DFT results

## alpha-Li₂O, at 4 GPa
LDA results
volume: 7.3 Å³/atom
experiment: Li2O (Fm-3m) at ambient pressure: volume = 8.22 Å³/atom (diffraction)